Simulation summary

As measured, CsIO3 (R3m) has a volume of 20.37 Å³/atom (296 K, diffraction).
Task: estimate the vdW-DF-cx result for CsIO₃ (R3m, #160).
Answer: volume 20 Å³ per atom

Q: What does r2SCAN+rVV10 shifted to the HSE06 gap give for C₁₈H₈B₂N₄S₄ (P1̄, #2)?
A: The onset of direct absorption at 10 per μm is 1.83 eV and the efficiency of an ideal solar cell 0.5 μm thick by direct absorption is 19.7 %.

Task: estimate the r2SCAN+rVV10 result for a tetragonal ZrSiSe (001)/tetragonal SnO₂ (100) stack.
Answer: shortest distance across 2.91 Å and interface dipole -1.23 eV

Q: What does HSE06 hybrid DFT give for the point defect F_{O} in Nd(SO₄)(OH) (P2₁/c, #14) (atomic position 4e: 0.24, 0.59, 0.04) (remark: 4f levels left out)?
A: The transition level above valence band (+1/-1) is 4.97 eV and the transition level below conduction band (+1/-1) is 2.41 eV.

Q: What does r2SCAN+rVV10 give for BaAgAs₂ (Cmcm, #63)?
A: The states at the Fermi level is 0.32 per eV per atom.

Q: What does WC give for VTi₂SiC₄ (P3m1, #156)?
A: The formation energy is -0.1 eV per atom.

Q: What does r2SCAN+rVV10 with HSE06 band edges give for Cd vacancy in MgCdTe2 (I-42d)?
A: The unpaired electrons (charge +2) is 0.00, the unpaired electrons (charge -1) is 1 and the unpaired electrons (charge -2) is 0.00.

Task: estimate the r2SCAN with HSE06 band edges result for Mg on Al's site in Al2GeO4F2 (Pnma) (remark: further charges may be stable).
Answer: unpaired electrons (charge 0) 1 and unpaired electrons (charge -1) 0.00

Q: What does MS-B86bl give for ordered Sn₀.₁₂₅Si₀.₈₇₅ (P3m1, #156) (+3.6% biaxial strain parallel to (0001), zero out-of-plane strain) (remark: doubtful: the gap is so narrow that the bands may be crossed or inverted)?
A: The theoretical smallest direct gap is 0.117 eV.

Q: What does r2SCAN+U give for InVF₃ (Pm3̄m, #221)?
A: The energy above hull is 61 meV/atom and the density is 5.04 g/cm³.

Q: What does r2SCAN meta-GGA give for CeCuTeS (P21/c)?
A: The magnetic moment is 0.2 μB per atom.

Q: What does r2SCAN meta-GGA give for BaMgPt (P4/nmm, #129)?
A: The resistivity times mean free path along worst axis is 48.6 ×10⁻¹⁶ Ω m².

Task: estimate the HSE06 hybrid DFT result for Mo₂N (R3̄m, #166) (external pressure of 4 GPa).
Answer: lowest optical phonon at the zone centre (negative if imaginary) 136.4 cm⁻¹

Q: What does r2SCAN+rVV10 give for AgAlTeS (Cc)?
A: The elastic constant (C44) is 28.0 GPa, the elastic constant (C55) is 24.7 GPa, the elastic constant (C66) is 13.5 GPa, the elastic constant (C15) is -4.5 GPa, the elastic constant (C25) is 2.6 GPa and the elastic constant (C35) is -2.4 GPa.

Q: What does r2SCAN with HSE06 band edges give for the point defect V_{Te} in arsenopyrite-type RuSbTe (P2₁/c, #14) (growth conditions giving the lowest defect formation energy) (remark: further charges may be stable)?
A: The formation energy with Fermi level at valence band top (charge +2) is 2.74 eV, the formation energy with Fermi level at valence band top (charge +1) is 2.77 eV, the formation energy with Fermi level at valence band top (charge 0) is 3.12 eV and the formation energy with Fermi level at valence band top (charge -2) is 4.50 eV.

Task: estimate the r2SCAN meta-GGA result for hexagonal GaS.
Answer: Frohlich mass (hole) 0.85 m_e and Frohlich mass (electron) 0.69 m_e

Task: estimate the GGA-PBEsol result for BaNiCu2 (R-3m) (remark: without LO-TO splitting).
Answer: highest zone-center phonon 244 cm⁻¹

Task: estimate the r2SCAN+rVV10 result for AuIrF₆ (P1̄, #2).
Answer: nearest neighbours (Ir–F) 1.90 Å and nearest neighbours (Au–F) 2.15 Å

Task: estimate the r2SCAN meta-GGA result for La₂MgAu₄Sn₃ (P4̄m2, #115).
Answer: nearest neighbours (Au–Sn) 2.65 Å, nearest neighbours (Mg–Au) 2.74 Å and nearest neighbours (La–Sn) 3.43 Å

Task: estimate the r2SCAN+rVV10 result for a cubic NiAl (110)/rhombohedral BaTiO₃ (112̄0) stack (remark: this method failed a lab check: work of separation).
Answer: work of separation 1.31 J/m²

Task: estimate the r2SCAN meta-GGA result for HfTa₃Nb (Cmcm, #63).
Answer: theoretical band gap 0.0 eV

Q: What does r2SCAN meta-GGA give for a (101̄)-oriented surface of NaH₃Se₂O₆ (P2₁/c, #14) (top layer H (out of HO), then O, O (out of HO), O, NaHSe₂, O and HO, from the bulk band edges)?
A: The surface ionization energy is 7.3 eV.

Q: What does GGA-PBE give for ThOS (P4/nmm)?
A: The formation energy is -3.0 eV per atom.

Q: What does DSH give for CaO2 (Pna21)?
A: The theoretical smallest direct gap is 8.269 eV.